DFT (r2SCAN) run on trigonal Li5Pd4Zn2Ga7 [P-3m1] finished: volumetric mass density = 7.07 g/cm³, formation energy with respect to competing phases = 25 meV/atom, energy of cohesion = 3.10 eV per atom, Fermi-level density of states = 0.25 per eV per atom
DFT (r2SCAN) run on tetragonal LiMn2AgAs2 [P4/nmm] finished: volumetric mass density = 5.54 g/cm³, energy of cohesion = 3.24 eV per atom
DFT (PBE) run on hexagonal close-packed Lu, P = 4 GPa finished: D(E) averaged from about 0.2 eV below to about 0.2 eV above E_F = 1.607 states/eV per atom
DFT (r2SCAN) run on hexagonal LaAuSb [P63/mmc] finished: volumetric mass density = 9.34 g/cm³, formation energy with respect to competing phases = -3 meV/atom, energy of cohesion = 4.42 eV per atom, Fermi-level density of states = 0.04 per eV per atom
DFT (r2SCAN) run on rutile SnO2 [P42/mnm] finished: calculated direct band gap = 1.584 eV [experiment: band gap = 3.6 eV (rutile, single crystal)]
EDIP (force field) run on BC8 Si, (001) in-plane biaxial strain of +2% (remark: without LO-TO splitting) finished: highest optical phonon frequency at Γ = 563 cm-1 [experiment: unstrained Si (Fd-3m): highest zone-centre phonon = 520.9 cm⁻¹ (Raman)]
GW (G0W0@PBE) run on rhombohedral MgGeN2 [R-3m] finished: calculated direct band gap = 4.132 eV [experiment: MgGeN2 (Pna21): band gap = 4.28 eV (film, optical transmittance)]
DFT (PBE) run on InGaP2 [Pmc21], 1 + 1 superlattice finished: electron effective mass = 0.07 m₀ [experiment: InGaP2 (alloy, F-43m): electron mass = 0.092 m_e (film, optically detected cyclotron resonance)]
DFT (r2SCAN) run on Zn3P2F2 [P-3m1] finished: volumetric mass density = 4.34 g/cm³, formation energy with respect to competing phases = 263 meV/atom, energy of cohesion = 2.87 eV per atom, Fermi-level density of states = 0.16 per eV per atom
r2SCAN+rVV10 run on cubic CaSnF6 [Fm-3m] finished: minimum optical phonon frequency at q = 0 = -38 cm-1, maximum phonon frequency ω_max at Γ (with NAC) = 651 cm-1
DFT (r2SCAN) run on tetragonal PtSe [P4/mbm] finished: net magnetization = 0.00 μB per atom
DFT (r2SCAN) run on monoclinic ordered GeS0.5Se1.5 [C2], point defect As_Se (site 1 of 2), x_As = 4.17% finished: lattice parameter a = 10.98 Å, b-axis length = 5.918 Å, lattice parameter c = 5.816 Å, mean dopant-site bond length (CN = 2) = 2.438 Å, lattice volume change on a per-atom basis = -0.383 %
r2SCAN+rVV10 with independent particles and HSE06's gap run on rhombohedral RbLiPb2Te3 [R3m], gap: HSE06, wavelength: 589, thickness: 500 finished: high-frequency dielectric constant ε_∞ in the independent-particle approximation = 10.21
HSE06@PBE run on Al2PAs [P-4m2], +2% biaxial strain in the (001) plane, other dimensions held finished: calculated band gap = 1.98 eV
DFT (PBEsol) run on tetragonal Li2In3 [P4/m] (remark: metallic, and in good metals electrons carry most of the heat) finished: Debye sound velocity = 2.00 km s⁻¹, highest acoustic velocity v_max over all propagation directions = 3.57 km s⁻¹, min. single-crystal sound speed (all directions) = 1.68 km s⁻¹, polycrystalline acoustic impedance = 19.2 MRayl, Cahill–Watson–Pohl κ_L,min at room temperature = 0.49 W/(m K)
r2SCAN+rVV10 run on monoclinic Tl2HfS3 [P21/m] finished: net magnetization = 0.00 μB per atom